composition, source, volume of the unit cell
"Pt2FeCu (tulameenite, P4/mmm, Z = 1)", measured, "54.16 Å³, or 13.54 Å³ per atom"
"PrRe2 (MgZn2 type (C14), P63/mmc, 12 atoms per cell)", measured, "217.1 Å³, or 18.09 Å³ per atom"
"LaMn3V4O12 (cubic AA'3B4O12-type perovskite, Im-3, 40 atoms per cell)", measured, "419.3 Å³, or 10.48 Å³ per atom"
"Na3MgC2BrO6 (Fd-3m, Z = 16, diffraction)", measured, "2845 Å³, or 13.68 Å³ per atom"